HSE06 predicts that Au1 Si1 Y1 in No. 189 has a V/N of 19.6 A^3/atom. In the lab, Au1 Si1 Y1 (P63mc) shows a volume of 20.03 Å³/atom (diffraction). r²SCAN+rVV10 predicts that C26H39Cl2DyN2O4 in No. 5 has a density of states effective mass for electrons of 17 m0, a conduction band effective density of states N_c at room temperature of 1.7e+21 cm^-3, an energy difference between the first and second conduction bands of 0.40 eV, a m_dh* of 14 m0, a N_V (300 K) of 1.4e+21 cm^-3 and a ΔE(VB1–VB2) of 0.45 eV. r²SCAN predicts that a Ga–Ge defect pair (Ga_Zr–Ge_Zr) in baddeleyite (zirconium oxide) (remark: a level of Ga_Zr–Ge_Zr may be missing) has an E_b for Ga_Zr^× + Ge_Zr^× → (Ga_Zr–Ge_Zr)^× (positive if bound) of 0.46 eV, an E_b for Ga_Zr′ + Ge_Zr^× → (Ga_Zr–Ge_Zr)′ (positive if bound) of 0.30 eV and an E_b for Ga_Zr′ + Ge_Zr′′ → (Ga_Zr–Ge_Zr)′′′ (positive if bound) of 0.00 eV. r²SCAN predicts that Y4MgRh5 in P4/mmm has a V_zz at the Mg nucleus of 0.13 ×10²¹ V/m², an electric field gradient asymmetry η at the magnesium nucleus of 0.00, a magnitude of the Mg quadrupole coupling constant of 0.623 MHz and a highest zero-field quadrupole resonance frequency of the Mg nuclei of 0.187 MHz. r²SCAN gives Hf1 Rh6 Zn5 in No. 65 an elastic stiffness C44 of 105 GPa, an elastic stiffness C55 of 99.9 GPa and an elastic stiffness C66 of 56.7 GPa. HSE06 gives the (010) surface of CuPO3F (copper(II) monofluorophosphate) in No. 2 (outermost layer a half layer of O, subsurface CuO, F, P, O, a half layer of O and F, from the bulk band edges) a valence band maximum below the vacuum level of 8.46 eV. r²SCAN gives V/ZnO(0001) an areal energy density of the interface of -2.47 J/m2. r²SCAN with HSE06 band edges gives Ni on Ag's site in Ag3PS4 in Pmn21 (site 4b at 0.22 0.3 0.45) a (1+/0) thermodynamic transition level above the valence band edge of 0.67 eV, a donor ionization energy (1+/0) of 1.57 eV, an acceptor ionization energy (0/1-) of 1.83 eV and a (0/1-) thermodynamic transition level below the conduction band edge of 0.41 eV. r²SCAN with spin–orbit coupling gives hole-type charge carriers in Ag1 Cu1 In2 S4 in No. 121 (remark: The undoped crystal's own electrons and holes change the coefficient by 10 μV/K or more up to 10¹⁹ per cm³ at 600 K and up to 10²⁰ at 900 K, and the second set's often at heavier doping and lower temperature too. Those values, of which some even have their sign reversed, hang on the gap, and on giving electrons and holes the same relaxation time. r2SCAN usually makes a gap too narrow. HSE06 gives these bands a gap of 1.09 eV) a peak τ-scaled power factor σS²/τ at room temperature of 13 ×10¹⁰ W/(m K² s), a peak τ-scaled power factor σS²/τ at 600 K of 37 ×10¹⁰ W/(m K² s) and a peak τ-scaled power factor σS²/τ at 900 K of 55 ×10¹⁰ W/(m K² s). r²SCAN gives cubic double perovskite strontium gallium tantalate a bulk/shear modulus ratio of 1.76, a longitudinal speed of sound of 6.76 km/s, a transverse acoustic velocity of 3.84 km/s, an average speed of sound of 4.27 km/s, a Debye temperature (Θ_D) of 551 K and a lower limit of lattice thermal conductivity of 1.5 W/m-K. r²SCAN predicts that Hf3 Te2 in No. 139 has an intrinsic resistivity at 300 K of 61.0 micro-ohm cm. PBEsol predicts that Bi2 Ca1 O8 Sn1 in No. 44 has a V/N of 13.8 A^3/atom. r²SCAN gives double perovskite Ba2DyReO6 a real part of the dielectric function at 633 nm of 2.7 and a dielectric loss factor ε″ at 633 nm wavelength of 0.06. r²SCAN+rVV10 predicts that Co1 Pt1 Te4 in No. 10 has a V_zz at the Co nucleus of 2.17 ×10²¹ V/m², an electric field gradient asymmetry η at the cobalt nucleus of 0.73, a magnitude of the Co quadrupole coupling constant of 22.0 MHz and a highest zero-field quadrupole resonance frequency of the Co nuclei of 4.46 MHz. r²SCAN+rVV10 shifted to the HSE06 gap predicts that Ge1 Se3 Sr1 in No. 12 has a n at 589 nm along the indicatrix axis 21° from the crystallographic c axis of 2.66, an index of refraction for b-polarized light (589 nm) of 2.85 and a 589 nm refractive index along an indicatrix axis inclined at 23° to a of 3.03. mBEEF gives B2 CoFe (remark: doubtful: it includes the strain energy of another functional's geometry) a ΔE relative to C2/m of -447.4 meV atom⁻¹. MACE-MPA-0 (machine-learned potential) predicts that NbRuNiCu in Pmmm has a formation energy from the elements of -0.15 eV per atom. r²SCAN gives Y6C3Te2 in C2/m (remark: metallic, and in good metals electrons carry most of the heat) a bulk/shear modulus ratio of 1.60, a longitudinal speed of sound of 5.15 km/s, a transverse acoustic velocity of 3.01 km/s, an average speed of sound of 3.33 km/s, a Debye temperature (Θ_D) of 347 K and a lower limit of lattice thermal conductivity of 0.76 W/m-K. r²SCAN predicts that Ti3C2N in Immm has a ρλ figure of merit along the worst transport axis of 12.3 ×10⁻¹⁶ Ω m². PBEsol predicts that In1 O2 V1 in No. 166 has a B_0 of 105 GPa. r²SCAN gives B1 O3 S3 Sm3 in No. 2 a bulk/shear modulus ratio of 2.07, a longitudinal speed of sound of 5.30 km/s, a transverse acoustic velocity of 2.87 km/s, an average speed of sound of 3.21 km/s, a Debye temperature (Θ_D) of 368 K and a lower limit of lattice thermal conductivity of 0.92 W/m-K. r²SCAN+rVV10 gives C12H8Br2O in No. 37 a modulus of rigidity of 4.4 GPa, a Young's modulus E of 11.5 GPa, a Poisson coefficient of 0.31, a crystal density of 2.01 g cm⁻³, a bulk modulus of 10.1 GPa and a universal anisotropy index A^U of 1.2. r²SCAN predicts that Cu3PS4 in I-42m has an electron band mass of 0.59 m0. r²SCAN predicts that AgCu2PS4 in I-42m (at 300 K) has a phonon frequency below which 50% of the heat is carried for a grain size of 100 nm of 47 cm⁻¹ and a phonon frequency below which 90% of the heat is carried for a grain size of 100 nm of 99 cm⁻¹. MS-B86bl predicts that SrFeCoSi2 in I-4m2 (+2.25% biaxial strain in the (001) plane) has a DOS within ~0.2 eV of E_F of 0.520 states/eV per atom, an energy difference ΔE with respect to the unstrained lattice of 11.97 meV atom⁻¹ and an average in-plane normal stress (+ tensile, − compressive) of 5.168 GPa. r²SCAN with spin–orbit coupling gives Ag1 Cr2 Te4 in No. 227 an Ag orbital moment for magnetization along the a axis of 0.005 μB, a Cr orbital moment for magnetization along the a axis of 0.007 μB and a Te orbital moment for magnetization along the a axis of 0.004 μB. r²SCAN predicts that Cr1 I2 O10 Th1 in No. 19 has a number of 3d electrons per chromium atom in filled states of 3.9, a Cr 3d-band center vs. VBM (occupied states) of -3.58 eV, a number of 6d electrons per thorium atom in filled states of 1.3, a Th 6d-band center vs. VBM (occupied states) of -3.60 eV, a number of 5f electrons per thorium atom in filled states of 0.6 and a Th 5f-band center vs. VBM (occupied states) of -2.25 eV. r²SCAN gives Au1 Ce1 N1 in No. 129 an energy above the hull (EAH) of 4 meV atom⁻¹, a crystal binding energy relative to isolated atoms of 5.26 eV per atom, a crystal density of 10.25 g cm⁻³ and a formation energy per atom including spin-orbit coupling of -1.181 eV per atom. r²SCAN gives K2Mg(CO3)2 (dipotassium magnesium dicarbonate) in No. 166 a magnitude of the Mg quadrupole coupling constant of 2.65 MHz, a highest zero-field quadrupole resonance frequency of the Mg nuclei of 0.796 MHz, a V_zz at the C nucleus of 3.06 ×10²¹ V/m², an electric field gradient asymmetry η at the carbon nucleus of 0.00, a V_zz at the O nucleus of -13.2 ×10²¹ V/m² and an electric field gradient asymmetry η at the oxygen nucleus of 0.96. MEAM (force field) gives L12 PdCu3 in No. 221 (at p = 4.5 GPa) a V/N of 11.7 A^3/atom. Experiment gives PdCu3 (Pm-3m) at ambient pressure a volume of 12.56 Å³/atom (diffraction). HSE06 with spin–orbit coupling predicts that negative charge carriers (e⁻) in HfTiO4 (hafnium titanate) in No. 1 (remark: The electrons are so heavy that they may hop rather than move in bands, which the calculation assumes) has a Seebeck coefficient at 900 K and a carrier concentration of 1e+18 cm⁻³ of -798 μV/K, a Seebeck coefficient at 900 K and a carrier concentration of 1e+19 cm⁻³ of -600 μV/K, a Seebeck coefficient at 900 K and a carrier concentration of 1e+20 cm⁻³ of -401 μV/K and a Seebeck coefficient at 900 K and a carrier concentration of 1e+21 cm⁻³ of -203 μV/K. r²SCAN gives Nb1 O6 Sr1 V1 in No. 14 a crystal density of 4.35 g cm⁻³, an E_compound − E_competing phases of 0 meV atom⁻¹ and a crystal binding energy relative to isolated atoms of 6.31 eV per atom.